We ran DFT-r2SCAN on Cr2MnGaN (space group Pmm2) and found that its plasma frequency is 3.09 eV, its rms Fermi velocity is 2.83 ×10⁵ m/s, its resistivity times mean free path is 15.8 ×10⁻¹⁶ Ω m², its lowest plasma frequency is 2.10 eV, its highest plasma frequency is 3.67 eV and its resistivity times mean free path along best axis is 10.9 ×10⁻¹⁶ Ω m².
We ran DFT-r2SCAN on a (01-12)-oriented surface of K2SrCr2O8 (space group R-3m) (top layer O, then K) and found that its filled surface states above valence top is 0.57 eV and its tensile surface stress averaged over directions is 0.7 N/m.
We ran r²SCAN+rVV10 with HSE06 band edges on K-site Ba (Ba_K) in KCuS (space group Pnma) (at the allowed chemical potentials that minimize its formation energy) and found that its formation energy with Fermi level at valence band top (charge +1) is -0.23 eV and its formation energy with Fermi level at valence band top (charge 0) is 2.43 eV.
As measured, unstrained C (Fd-3m) has a thermal conductivity of 2200 W/(m K) (300 K). When C (space group Fd-3m) (-1.2% (110) biaxial strain) is calculated with DFT-PBEsol, the lowest optical phonon at the zone centre (negative if imaginary) is 1319 cm⁻¹, the mean lattice thermal conductivity at 300 K is 2634 W/(m K) and the mean lattice thermal conductivity at 300 K with a single isotope of each element is 3590 W/(m K).
When LiScPdGe (space group P-43m) (-0.5% (111) biaxial strain) is calculated with DFT-r2SCAN, the volume is 16.3 Å³/atom.
We ran DFT-r2SCAN on SrPd8Ga4 (space group I4/mmm) and found that its field gradient Vzz (Sr) is -0.84 ×10²¹ V/m², its field gradient's asymmetry (Sr) is 0.00, its quadrupole coupling size (Sr) is 6.18 MHz, its highest NQR line (Sr) is 1.03 MHz, its field gradient Vzz (Ga) is 6.21 ×10²¹ V/m² and its field gradient's asymmetry (Ga) is 0.14.
When K2NbF7 (space group P21/c) is calculated with DFT-r2SCAN, the rms displacement along one axis at 0 K (K) is 0.063 Å, the rms displacement along one axis at 0 K (Nb) is 0.040 Å and the rms displacement along one axis at 0 K (F) is 0.073 Å.
When CsCrF3 (space group I4/mcm) is calculated with DFT-HSE06, the calculated least direct gap is 4.41 eV.